[PBEsol] V2Si (I4/mcm): mean atomic volume = 12.9 Å³/atom
[HSE06] MgCdTe2 (Pmm2), Bi substituting for Te (site 6 of 6), 16.7% Bi (remark: doubtful): calculated maximum gap around the Fermi energy = 0.295 eV, total spin magnetic moment of the cell = 0.333 μB, maximum site-projected spin moment = 0.175 μB
[r2SCAN] NiCo₃La₂P₄ (#115), (1 0 1) surface plane, terminated by 1.5 La (out of 2 La), with CoP beneath: electron work function = 2.27 eV
[r²SCAN+U] KIn2CrF6 (Pnnm): calculated VBM–CBM gap = 2.82 eV
[r²SCAN+rVV10] BiNa₅Se₄ (#71): effective electron mass in the a direction = 0.15 m0, effective mass of electrons along the crystallographic b axis = 0.44 m0, electron effective mass along c = 14 m0
[r2SCAN] Zn₅AuAg (#74): silver electric field gradient (V_zz) = -4.04 ×10²¹ V/m²
[r²SCAN shifted to the HSE06 gap] YLaNa₂F₈ (#119): lowest photon energy with direct absorption coefficient α_dir ≥ 1 μm⁻¹ = 9.34 eV, calculated absorption threshold measured from the band-gap energy = 0.22 eV, lowest photon energy with direct absorption coefficient α_dir ≥ 10 μm⁻¹ = 9.55 eV, α at 589 nm (direct transitions only) = 0.00 per μm, ideal solar conversion efficiency of a 0.5 micron thick PV cell without phonon-assisted absorption = 0.0 %
[perturbation theory (r²SCAN)] Sr6GeN2Se (Pmn21), temperature: 600, bands: hse06, carriers: holes, doping: 19: optical dielectric constant (AMSET input) = 8.7
[HSE06] amorphous Ga₄₀O₆₀, Ag in an interstitial position (remark: this method missed its lab check; a learned potential made the glass; only 3 of 6 sites gave a value): σ of the vertical level E − E_V over sites, q = -1 → 0 = 0.88 eV
[r²SCAN+U shifted to the HSE06 gap] CaNiSc4O8 (R3m): n_∞ = 1.93, high-frequency dielectric constant = 3.73, optical constant n at 589 nm = 1.97, zero-frequency electronic birefringence Δn(0) = 0.028, birefringence value (Δn) at λ = 589 nm = 0.029, Abbe number = 38
[r²SCAN + spin-orbit coupling] Pt₄SrP₆ (#15) (remark: The undoped crystal's own electrons and holes change the coefficient by 10 μV/K or more up to 10¹⁸ per cm³ at 600 K and up to 10¹⁹ at 900 K, and the second set's often at heavier doping and lower temperature too. Those values, of which some even have their sign reversed, hang on the gap, and on giving electrons and holes the same relaxation time. r2SCAN usually makes a gap too narrow. HSE06 gives these bands a gap of 0.84 eV): undoped conductivity σ divided by scattering time τ at 300 K = 4.6e-05 ×10¹⁸ per Ω m s, undoped conductivity σ divided by scattering time τ at 600 K = 0.035 ×10¹⁸ per Ω m s, undoped conductivity σ divided by scattering time τ at 900 K = 0.40 ×10¹⁸ per Ω m s
[r²SCAN+rVV10] TiAg₆Cl₁₂ (#148): unscreened plasma frequency = 0.85 eV, root-mean-square Fermi velocity = 1.19 ×10⁵ m/s, figure of merit ρ_0λ = 90.7 ×10⁻¹⁶ Ω m², minimum plasma frequency = 0.15 eV, ω_p,max = 1.04 eV, resistivity–mean free path product along the best axis = 61.7 ×10⁻¹⁶ Ω m²
[TM] Pb₃Sb₂O₈ (#12): m_h* (harmonic average over directions) = 1.381 m0
[PBEsol+SOC] AlRhFeHf (#216), (1 1 0) surface plane, 4.3 Å thick film: electronic DOS in a window of about ±0.2 eV centered on the Fermi energy = 0.970 states/eV per atom, maximum site-projected spin moment = 1.300 μB, max. abs. orbital moment on a single atom = 0.058 μB
[r²SCAN+rVV10] tetragonal HfSiS(001) on a tetragonal AlInP₂(001) [zincblende (100)] substrate (remark: this method failed a lab check: work of separation): work of separation = 0.362 J m⁻²
[PBEsol] ordered In₀.₂₅Al₀.₇₅As (#25): θ_D from elastic constants = 332.4 K
[AM05] Al₂GaHf (#139): electronic DOS in a window of about ±0.2 eV centered on the Fermi energy = 0.288 states/eV per atom, ⟨v_F⟩ = 7.219 10⁵ m/s
[r2SCAN] Ga substituting for Si at the type-B NiSi₂(111)/Si(111) interface, 0.49·10¹⁴ at./cm² (remark: an idealized interface; this method failed its lab check): E_seg (from bulk Si) = -0.66 eV, segregation energy from bulk NiSi₂ = 0.46 eV, electron barrier change due to interface doping, Φ_Bn(doped) − Φ_Bn(clean) = 0.01 eV
[SevenNet-l3i5 (machine-learned potential)] Au₆PNbS₈ (#115): lowest optical phonon frequency at Γ (imaginary shown as negative) = -79.46 1/cm
[r²SCAN+U+rVV10] Fe₂Cs₃Cl₉ (#164): mean atomic volume = 27.5 Å³/atom [measured: Fe2Cs3Cl9 (P63/mmc): volume = 28.79 Å³/atom (diffraction)]
[r2SCAN] Nb₂Ba₃O₅S₂ (#139): volume-normalized absorption cross section of a small nanosphere in water (400–700 nm) = 3.4 μm²/μm³, volume-normalized absorption cross section of a small nanosphere in water (700–1350 nm) = 29 μm²/μm³
[r2SCAN] AuNb₃C (#63): N(E_F) = 0.69 per eV per atom
[PBEsol] Na₄SO₅ (#79): CBM effective mass = 0.52 m0
[HSE06] ZrSe (#109): calculated VBM–CBM gap = 0.19 eV
[PBEsol] CaCdBa₂Se₄ (#10): lowest optical phonon frequency at Γ (imaginary shown as negative) = 38.79 1/cm, average electronic part of the relative permittivity = 6.923, mean long-wavelength refractive index = 2.631
[HSE06] ordered Sc₀.₆Ga₀.₂In₀.₂N (#44): calculated VBM–CBM gap = 2.14 eV
[HSE06] Bi4Al7CrO18 (P2): calculated VBM–CBM gap = 3.62 eV
[r²SCAN with HSE06 band edges] Mg3ZnO4 (Pmmm), N on O's site, site 2s at 0.5 0 0.24: ε(0/-1) − E_v = 1.84 eV, E_c − ε(0/-1) = 3.04 eV
[HSE06] K2H2MnOF5 (P21/m), S substituting for O, 1 in 4 (remark: not the ground state): calculated maximum gap around the Fermi energy = 3.252 eV, calculated energy separation between the highest filled and lowest empty states = 3.252 eV, total spin magnetic moment of the cell = 16 μB, maximum site-projected spin moment = 3.474 μB
[r2SCAN] Ba2Au3Zn4Al (P-4m2): mean atomic volume = 22.5 Å³/atom
[HSE06] VMn₂Te₄ (#12): calculated VBM–CBM gap = 0.00 eV
[r²SCAN+U] quadruple perovskite Fe₄Cu₃TbO₁₂: ΔE to next VB (same spin) = 0.00 eV